The measured electron affinity of barium is 14 kJ/mol.

What is the electron affinity of lanthanum? It is 54 kJ/mol.

For cerium, the electron affinity is 58 kJ/mol.

The electron affinity of praseodymium is 11 kJ/mol.

The electron affinity of neodymium is 9.4 kJ/mol.

Tables give the electron affinity of europium as 11 kJ/mol.

For gadolinium, the electron affinity is 20 kJ/mol.

The electron affinity of the terbium atom is 13 kJ/mol.

Dysprosium has an electron affinity of 1.5 kJ/mol.

What is the electron affinity of ytterbium? It is zero or negative, since the atom doesn't bind an extra electron.